Computed values

At the r2SCAN level, NbTaN2 (Pmm2, #25) shows a lattice parameter a of 2.880 angstrom, a b of 2.945 angstrom, a unit-cell edge length c of 5.101 angstrom, a density of 11.58 g/cm^3 and an avg. NN distance r_NN of 2.217 angstrom.
According to PBE, Ni8P (I4/mmm, #139) has a volume of 10.8 Å³/atom.
According to PET-OMAD-S (machine-learned potential), AlScN2 (C2/m, #12) has a bulk modulus K of 180 GPa.
At the PBE+D3(BJ) level, GaInSeTe (P-6m2, #187) shows a lattice parameter a of 4.051 angstrom and a unit-cell edge length c of 16.68 angstrom.
At the HSE06 level, Rb3P7 (P41) shows a magnetic moment per atom of 0.00 μB per atom.
According to HSE06, CeFr2I4Br2 (C2/m, #12) has a computed min. direct gap of 1.91 eV.
According to PBEsol, alpha-ThSi2-type SrSi2 has a product of resistivity and electron mean free path along the c direction of 35.47 10⁻¹⁶ Ω m².
At the PBE level, Rh3Dy2Si (R-3m, #166) (remark: 4f moments left out) shows a magnetic moment per atom of 0.00 μB per atom.
At the PBE level, the (11-20) surface plane of ilmenite-type TaLiO3 (5.3-Å-thick slab) shows a surface energy of 0.55 J m⁻².
At the r2SCAN level, Li2LuAg (Fm-3m) shows a density of 6.67 g/cm^3, a crystal binding energy relative to isolated atoms of 2.52 eV/atom and a DOS at E_F of 0.817 per eV per atom.
At the HSE06 with charge correction level, a 30 nm layer of Al9Ga11In16N36:Ba shows a defect level position above E_v of 1.177 eV.
At the r2SCAN level, Sr8YNi (P-3m1) shows a density of 2.92 g/cm^3.
According to r2SCAN+U, Li5Al3Mo2O10 (Cmc21) has a density of 4.41 g/cm^3 and an E_compound − E_competing phases of 49 meV atom⁻¹.
At the HSE06 level, V2NaO4 (P21/m, #11) shows a computed min. direct gap of 1.19 eV.
At the r2SCAN level, epsilon-Ti2N (+1.6% axial strain in the [110] direction) shows a volume of 12.4 Å³/atom. Measurements on unstrained Ti2N (P42/mnm) find a volume of 12.37 Å³/atom (diffraction).
According to r2SCAN+rVV10, CaSrCs2Br6 (P21/c, #14) has a computed bandgap energy of 5.28 eV.
According to PBEsol, Ce3Si2B12 (Cmmm) (compare: elements) has a V_0 (PBEsol) of 11.35 Å³/atom, a PBEsol formation enthalpy ΔH_f at 0 K of -0.530 eV/atom and a PBEsol max. site moment of 0.28 Bohr magnetons.
At the PET-OMAD-S (machine-learned potential) level, Ca2PI (R-3m) (remark: without LO-TO splitting) shows a top zone-centre optical mode of 252 cm-1.
At the HSE06 level, Nb6BaO16 (Amm2, #38) shows a computed bandgap energy of 3.04 eV.
According to r2SCAN+rVV10, Pt3K2Si2S8 (C2/m, #12) has a density of 4.45 g/cm^3, an E_compound − E_competing phases of 108 meV atom⁻¹ and a crystal binding energy relative to isolated atoms of 4.43 eV/atom.
At the PBE0@PBE level, α-GeTe (under biaxial strain of -2% in the (0001) plane) shows a computed lowest direct band-gap energy E_dir of 1.607 eV.
According to PBE, PtYb2 (Pa-3, #205) has a formation enthalpy of -0.77 eV/atom.
According to r2SCAN+U, brownmillerite-type AlCoCa2O5 has a density of 3.90 g/cm^3, an E_compound − E_competing phases of 41 meV atom⁻¹ and a DOS at E_F of 0.08 per eV per atom.
According to HSE06, TlICl (I4/mmm, #139) has a computed min. direct gap of 2.59 eV.
At the r2SCAN level, Ni2GdGe2 (I4/mmm, #139) shows a density of 8.65 g/cm^3, a crystal binding energy relative to isolated atoms of 4.91 eV/atom and a DOS at E_F of 0.66 per eV per atom.
At the r2SCAN level, PbBrCl (Pmn21, #31) shows a computed min. direct gap of 3.56 eV.
According to r2SCAN+rVV10, CaUO4 (R-3m) has a density of 7.52 g/cm^3, an E_compound − E_competing phases of -144 meV atom⁻¹ and a crystal binding energy relative to isolated atoms of 6.79 eV/atom. When CaUO4 (R-3m) is measured, the density is 7.45 g/cm³.
At the HSE06+D3 level, BaSb2F12 (P-1, #2) shows a magnetic moment per atom of 0.00 μB per atom.
According to revPBE, γ-AlTi (P4/mmm, #123) has a density of states within about 0.2 eV of the Fermi energy of 0.909 states/eV per atom and a mean Fermi speed of 3.693 10⁵ m/s.
At the PBE level, CsCl-type LiAg (Pm-3m) shows a density of states within about 0.2 eV of the Fermi energy of 0.292 states/eV per atom, a G_H of 14.44 GPa, a VRH-averaged elastic modulus E of 38.84 GPa, an elastic stiffness coefficient c11 of 47.52 GPa, an elastic stiffness coefficient c12 of 38.91 GPa and an elastic stiffness coefficient c44 of 30.44 GPa.
At the r2SCAN level, the (101) surface of LaAlSi3 (I4mm) shows a surface energy of 0.76 J m⁻².
At the the free ion's multiplets level, YbAl2O4Cl (P4/mmm) shows a free-ion μ_eff of the f ion at room temperature of 4.5 Bohr magnetons.